Simulation summary

We ran HSE06+D3 on CuNCO (space group P21/m) (-1.5% biaxial strain in the (001) plane) and found that its electron effective mass m* is 1.14 mₑ.

We ran r²SCAN+rVV10 on a-Zn0.53In0.34Al0.13O1.24 (remark: a learned potential made the glass; this method failed its lab check; its conductivities tend to be low) and found that its Allen–Feldman thermal conductivity κ_AF at T = 600 K is 0.831 W/m·K.

When La2CoCuZn (space group P21/m) is calculated with r2SCAN meta-GGA, the ε_2^inter(0.5 eV) is 102, the ε_2^inter(0.75 eV) is 58, the ε_2^inter(1 eV) is 43, the ε_2^inter(1.25 eV) is 35, the ε_2^inter(1.5 eV) is 29 and the ε_2^inter(2 eV) is 23.

We ran HSE06+D3 on C7H4BrNO (space group P21) and found that its mean atomic volume is 12.0 Å3/atom. When C7H4BrNO (P21) is measured, the volume is 11.71 Å³/atom (100 K, diffraction).